Calculated properties

When CoB (Pnma) is measured, a = 5.25, b = 3.042, c = 3.956 Å (powder X-ray diffraction, on the paper's own axes). Within vdW-DF3-opt2, CoB [Pnma] is found to have a cell parameter a of 5.137 Å, a lattice constant b of 3.057 Å and a c-axis lattice parameter of 3.898 Å.

Rb5SrK2Zn4Ge4 [Cm] (far pair) was studied in DFT (r2SCAN), where its cell parameter a equals 16.22 Å, its lattice constant b equals 11.88 Å, its c-axis lattice parameter equals 10.78 Å and its d_min(Sr–Sr) equals 5.941 Å.

Within DFT (r2SCAN), AgSnGaF6 [P312] (at 20 GPa) (remark: doubtful: two programs disagree under PBEsol) is found to have a cell parameter a of 5.707 Å and a c-axis lattice parameter of 3.785 Å.

rhombohedral CsGeCl3 [R3m] was studied in AM05, where its cell parameter a equals 7.731 Å and its c-axis lattice parameter equals 9.618 Å.

Co2PdGeSi2 [P4/mmm] was studied in DFT (r2SCAN), where its cell parameter a equals 2.766 Å, its c-axis lattice parameter equals 9.586 Å, its ρ_calc equals 7.996 g/cm³, its average nearest-neighbour interatomic distance equals 2.446 Å, its shortest Pd nearest-neighbour distance equals 2.665 Å and its longest center-to-vertex distance in the Pd coordination polyhedron equals 3.133 Å.

Within r2SCAN+D3(BJ), I8BrCl3 [P1] is found to have a cell parameter a of 7.223 Å, a lattice constant b of 7.298 Å, a c-axis lattice parameter of 9.599 Å, a ρ_calc of 4.107 g/cm³, an average nearest-neighbour interatomic distance of 2.659 Å and a shortest I nearest-neighbour distance of 2.403 Å.

Within DFT (r2SCAN), substitutional Pb on the Ga site (PbGa) in Cr6GaGe [Pm-3] (1 of 4 replaced) is found to have a cell parameter a of 4.588 Å, an average nearest-neighbor distance at the 12-coordinate dopant site of 2.669 Å and an atomic volume change ΔΩ/Ω0 of 2.542 %.

Experiment gives GdScO3 (Pnma) a = 5.745, b = 7.931, c = 5.481 Å (orthorhombic perovskite, Pnma setting, powder X-ray diffraction, on the paper's own axes). Within DFT (r2SCAN), GdScO3 [Pnma] is found to have a cell parameter a of 5.769 Å, a lattice constant b of 7.961 Å and a c-axis lattice parameter of 5.499 Å.

Experiment gives Ca2CuO3 (Immm) a = 3.259, b = 3.779, c = 12.239 Å (diffraction, on the paper's own axes). Within DFT (r2SCAN), Ca2CuO3 [Immm] is found to have a cell parameter a of 3.248 Å, a lattice constant b of 3.774 Å and a c-axis lattice parameter of 12.142 Å.

Within DFT (PBEsol), Mn3Co4Al [Cmmm] (+1.5% biaxial strain in the (001) plane) is found to have a cell parameter a of 5.688 Å, a lattice constant b of 11.37 Å, a c-axis lattice parameter of 2.787 Å, a ρ_calc of 7.873 g/cm³, an average nearest-neighbour interatomic distance of 2.437 Å and a shortest Mn nearest-neighbour distance of 2.428 Å.

In4N2PAs [Pmm2] (at 3 GPa) was studied in DFT (r2SCAN), where its cell parameter a equals 3.857 Å, its lattice constant b equals 7.730 Å, its c-axis lattice parameter equals 5.405 Å, its ρ_calc equals 6.112 g/cm³, its average nearest-neighbour interatomic distance equals 2.294 Å and its shortest N nearest-neighbour distance equals 2.223 Å.

Within DFT (r2SCAN), Ge substituting for P (site 3 of 8) in In2GaAlP4 [Pm] (1 in 16) is found to have a cell parameter a of 6.952 Å, a lattice constant b of 4.028 Å, a c-axis lattice parameter of 13.42 Å, an average nearest-neighbor distance at the 4-coordinate dopant site of 2.519 Å and an atomic volume change ΔΩ/Ω0 of 0.872 %.